Calculated properties

When AgCuSn in Imm2, orthorhombic is calculated with PET-OMat-S (machine-learned potential), the volume per atom is 18.2 A^3/atom. We ran revPBE on L12 ScRh3 and found that its volume per atom is 15.4 A^3/atom. When ScRh3 (Pm-3m) is measured, the volume is 14.93 Å³/atom (diffraction). We ran r²SCAN on Hf6IrSe2 in P-62m, hexagonal and found that its volume per atom is 19.3 A^3/atom. When TaNb3S8 in Imm2, orthorhombic (under an applied pressure of 4.5 GPa) is calculated with r2SCAN+D3(BJ), the volume per atom is 17.7 A^3/atom. When NbPt8Zn2 in C2/m, monoclinic is calculated with r²SCAN, the volume per atom is 15.1 A^3/atom. We ran MS-PBEl on Ti4N in Cmmm, orthorhombic and found that its volume per atom is 14.7 A^3/atom. When Ba2Cu2STe2 in C2/m, monoclinic is calculated with GGA-PBEsol, the volume per atom is 26.4 A^3/atom. We ran HSE06+D3 on WTe7S16 in R-3m, rhombohedral and found that its volume per atom is 22.9 A^3/atom. We ran r²SCAN on Zr5AlSb3 in P6_3/mcm, hexagonal and found that its volume per atom is 21.2 A^3/atom. We ran MACE-MPA-0 (machine-learned potential) on wurtzite cadmium sulfide ((10-10) biaxial strain, ε = +2%) and found that its volume per atom is 26.8 A^3/atom. As measured, unstrained CdS (P63mc) has a volume of 25.12 Å³/atom (diffraction). When AcIn2PuTe4 in P2/m, monoclinic is calculated with r2SCAN+rVV10, the volume per atom is 36.8 A^3/atom. We ran GGA-PBEsol on Nb15Co in Cmmm, orthorhombic and found that its volume per atom is 17.0 A^3/atom. When antimony trioxide in P6_3mc, hexagonal is calculated with MS-B86bl, the volume per atom is 14.0 A^3/atom. When Sb2O3 (Fd-3m) is measured, the volume is 17.17 Å³/atom (diffraction). When BaAu5 in P6/mmm, hexagonal is calculated with r²SCAN, the volume per atom is 22.3 A^3/atom. Experiment gives it a volume of 21.23 Å³/atom (diffraction). We ran GGA-PBEsol on Ti4MoC4 in I4/m, tetragonal and found that its volume per atom is 10.9 A^3/atom. We ran r²SCAN on YMg2Al in P4/mmm, tetragonal and found that its volume per atom is 22.9 A^3/atom.